When Li<sub>2</sub>BaCrO<sub>4</sub> [I-42m] (spins up-up-down-down) is calculated with HSE, the highest spin moment of any atom is 1.866 μB and the E − E(FM start) is -0.423 meV per Cr atom. When Ca2InMoO6 [C2/m] is calculated with r2SCAN+U, the bulk modulus K is 159 GPa. When CaIn<sub>2</sub>O<sub>2</sub> [Cm] is calculated with r²SCAN, the magnetic moment per atom is 0.00 μB/atom. When SrRhZnIn [R3m] is calculated with r²SCAN, the Re ε<sub>r</sub> at 633 nm wavelength is -9.1 and the Im(ε) at 633 nm is 15. When Ba3PtO4 [I4/mmm] is calculated with r²SCAN, the shear modulus μ is 33.2 GPa, the E is 88.9 GPa, the Poisson ratio is 0.34, the ρ<sub>calc</sub> is 7.65 g/cc, the bulk modulus is 83.4 GPa and the universal anisotropy factor A<sub>U</sub> is 5.8. We ran r2SCAN+rVV10 on K<sub>2</sub>OsBr<sub>6</sub> [C2/m] and found that its largest on-site spin moment (sphere-integrated) is 1.24 μB. When the (11-20) facet of MgY<sub>2</sub>GeO<sub>6</sub> [R-3] (5.4 Å film) is calculated with r2SCAN+rVV10, the surface formation energy is 1.43 J m⁻². When melilite-type Ba<sub>2</sub>FeGe<sub>2</sub>O<sub>7</sub> is calculated with r2SCAN+U, the specific heat at constant volume at 298 K is 0.400 J g⁻¹ K⁻¹. We ran r²SCAN on La3Pd2Ga9 [Immm] and found that its ρ<sub>calc</sub> is 7.56 g/cc. We ran r²SCAN on Y<sub>2</sub>RuAl [P4/mmm] and found that its cell volume per atom is 21.7 Å^3/atom. When ZrNb2Sn [Cmcm] is calculated with r²SCAN, the calculated bandgap is 0.00 eV. We ran MACE-MPA-0 (machine-learned potential) on ordered Rb<sub>0.5</sub>Li<sub>0.5</sub>Br [Immm] (at 4.5 GPa) and found that its cell volume per atom is 27.1 Å^3/atom. Experiment gives Rb0.5Li0.5Br (Cmcm) at ambient pressure a volume of 31.56 Å³/atom (diffraction). When the (311) facet of Sr<sub>2</sub>RhCd [Fm-3m] is calculated with r²SCAN (remark: perhaps lowered by a distortion), the surface formation energy is 0.38 J m⁻². We ran r2SCAN+rVV10 on Ba<sub>6</sub>Sb<sub>2</sub>PBr<sub>3</sub> [C2/m] and found that its V<sub>zz</sub> at the Sb nucleus is 5.40 ×10²¹ V/m², its EFG asymmetry parameter η at the Sb site is 0.02, its magnitude of the Sb quadrupole coupling constant is 70.8 MHz, its highest ν<sub>NQR</sub>(Sb) is 21.3 MHz, its V<sub>zz</sub> at the P nucleus is 1.30 ×10²¹ V/m² and its EFG asymmetry parameter η at the P site is 0.09. We ran optB88-vdW on ordered HfSn<sub>0.5</sub>Si<sub>0.5</sub>O<sub>4</sub> [P2/m] and found that its harmonic mean of the directional hole effective masses is 1.911 m_0. We ran r2SCAN with HSE06 band edges on the H<sub>i</sub> defect in Ruddlesden-Popper SrLa<sub>2</sub>Al<sub>2</sub>O<sub>7</sub> (in the growth that favours it most) and found that its charge-state +1 formation energy (E<sub>F</sub> at the VB maximum) is -1.09 eV and its charge-state -1 formation energy (E<sub>F</sub> at the VB maximum) is 4.83 eV. When LaScZn<sub>2</sub>In<sub>2</sub> [P3m1] is calculated with r²SCAN, the cell volume per atom is 22.9 Å^3/atom. We ran r²SCAN on NaSrLaF<sub>6</sub> [P3] and found that its m<sub>e</sub>*[001] is 19 m_0. We ran HISS on BaCu<sub>2</sub>Sb<sub>2</sub> [P4/nmm] and found that its N(E) within ~0.2 eV of E<sub>F</sub> is 0.279 states/eV per atom. We ran HSE on RbMnZrSe<sub>3</sub> [Cmcm] and found that its calculated spin-resolved band gap (one channel) is 1.63 eV. When ordered In<sub>0.25</sub>Ga<sub>0.5</sub>Al<sub>0.25</sub>As [Pmm2] (+0.8% biaxial strain in the (001) plane) is calculated with HSE, the lowest optical-branch frequency at the BZ center (negative for an imaginary mode) is 58.69 1/cm. We ran r2SCAN+rVV10 on the (0001) facet of Mn<sub>2</sub>TiS<sub>6</sub> [P-3m1] (S-terminated, with Mn, S and S beneath) and found that its vertical relaxation of surface sulfur (negative towards the centre of the slab) is 0.01 Å. When Te on Zn's site in Cd7ZnTe8 [F-43m] is calculated with DD-RSH-CAM, the (−/2−) defect level above the top of the valence band is 1.56 eV and the (−/2−) defect level below the bottom of the conduction band is 0.45 eV. When MnGeF6 [R-3] is calculated with r2SCAN+U, the Weiss constant θ is -10 K.